Simulation summary

Compound	Symmetry	Theory	Volume [Å³ per atom]	experimental value
CaMg₂As₂	No. 164	PBEsol	23.0	volume = 23.26 Å³/atom (diffraction)
B₄Sb₃As	No. 215	PET-OMAD-S (machine-learned potential)	16.7	-
ordered Zn₀.₂₅Hg₀.₇₅S	No. 215	Stillinger-Weber (force field)	23.8	-
RhIn3	P42/mnm	r2SCAN	22.2	-
InSn₄	No. 65	r2SCAN	27.3	-
Ba₈HfSn₇O₂₄	No. 166	r2SCAN	14.2	-
As₈S₁₄	No. 2	r2SCAN+D4	24.7	-
rock-salt MgTe	-	PBEsol	25.7	MgTe (P63mc): volume = 32.42 Å³/atom (diffraction)
wurtzite CdSe	-	PBE+D3(BJ)	28.4	volume = 28.05 Å³/atom (diffraction)
Sr2SnRuO6	I4/m	r2SCAN	12.9	-
LaNi₂P₂	No. 139	PET-OMAD-S (machine-learned potential)	14.9	volume = 15.47 Å³/atom (diffraction)
RbSb(BF₄)F₃	No. 4	r2SCAN	19.5	-